Calculated properties

| Compound | Space group | System | Functional | Remark | Result | experiment |
|---|---|---|---|---|---|---|
| monoclinic Ge₂HfSe₂Te₂ | #12 | - | r2SCAN+rVV10 | - | electronic density of states near the Fermi level (within about 0.2 eV) 0.046 states/eV per atom | - |
| orthorhombic SrErCuS₃ | #63 | - | r2SCAN + SOC | - | intrinsic conductivity per unit relaxation time (σ/τ) at T = 900 K 0.00043 ×10¹⁸ per Ω m s | - |
| Mg2SiO4 | Fd-3m | +1% biaxial strain in the (110) plane | DFT-PBEsol | without LO-TO splitting | highest Γ-point phonon frequency 797 cm^-1 | unstrained Mg2SiO4 (Fd-3m): highest zone-centre phonon = 834 cm⁻¹ (Raman) |
| tetragonal Cu₄CdZnSn₂S₈ | #111 | substitutional Tb on the Cd site (TbCd), in the growth regime where the defect forms most readily | r2SCAN with HSE06 band edges | - | formation energy in the +1 charge state with the Fermi level at the valence band maximum 0.57 eV; formation energy in the 0 charge state with the Fermi level at the valence band maximum 1.69 eV; formation energy in the -1 charge state with the Fermi level at the valence band maximum 2.90 eV | - |
| Mg3MnO4 | Pm-3m | - | r2SCANh | - | maximum local spin moment 4.311 μB | - |
| rhombohedral Sr₃FeScO₆ | #167 | - | r2SCAN+U | - | average vibrational frequency of the strontium atoms 147 cm^-1; average vibrational frequency of the iron atoms 256 cm^-1; average vibrational frequency of the scandium atoms 288 cm^-1; average vibrational frequency of the oxygen atoms 370 cm^-1 | - |
| trigonal Ti₆Pb₂O | #164 | - | DFT (r2SCAN) | - | d ln M/d ln V 7.53; incompressibility K 115 GPa | - |
| monoclinic Ge₄Te₃S | #13 | - | r2SCAN+rVV10 | - | calculated band-gap energy 0.40 eV | - |
| Ba2Ag7Ga2 | C2/m | - | DFT (r2SCAN) | - | plasma energy ħω_p 3.62 eV; RMS Fermi velocity 5.49 ×10⁵ m/s; resistivity–mean free path product (ρλ) 21.7 ×10⁻¹⁶ Ω m²; minimum unscreened plasma frequency 3.07 eV; maximum plasma frequency 4.10 eV; resistivity × MFP along the best axis 17.0 ×10⁻¹⁶ Ω m² | - |
| YGa₂(112̄0) [P6/mmm]/CsCl(110) [Pm3̄m] junction | - | - | r2SCAN+rVV10 | this method failed a lab check: work of separation | interfacial work of separation 0.46 J/m² | - |
| MnSnTeO6 | P321 | - | r2SCAN+U | - | F_vib including zero-point energy at 50 K 71 meV per atom; F_vib including zero-point energy at 100 K 70 meV per atom; F_vib including zero-point energy at 200 K 62 meV per atom; F_vib including zero-point energy at 298 K 47 meV per atom; F_vib including zero-point energy at 600 K -33 meV per atom; F_vib including zero-point energy at 1000 K -195 meV per atom | - |
| InGaAl4Sb2As4 | C2/m | - | DFT (r2SCAN) | - | formation energy per atom -0.10 eV atom⁻¹ | - |
| Ba2Ag2SeTeF2 | P4mm | +3% biaxial strain in the (100) plane | DFT (r2SCAN) | - | lowest zone-centre optic mode frequency (negative when imaginary) 31.38 cm^-1 | - |
| CuBr(110) [F4̄3m]/AlP(110) [F4̄3m] heterointerface | - | - | hybrid DFT (HSE06) | not checked against measurements | VBM of the film relative to the substrate 0.14 eV; CBM of the film relative to the substrate 0.06 eV | - |
| tetragonal K₂TaNbO₆ | #107 | - | DFT (r2SCAN) | - | length of lattice vector a 5.639 angstrom; c lattice constant 8.083 angstrom | - |
| hexagonal CrTa₄S₈ | #194 | - | DFT (r2SCAN) | - | elastic modulus c11 229 GPa; elastic modulus c12 60.1 GPa; elastic modulus c13 28.7 GPa; elastic modulus c33 125 GPa; elastic modulus c44 57.4 GPa | - |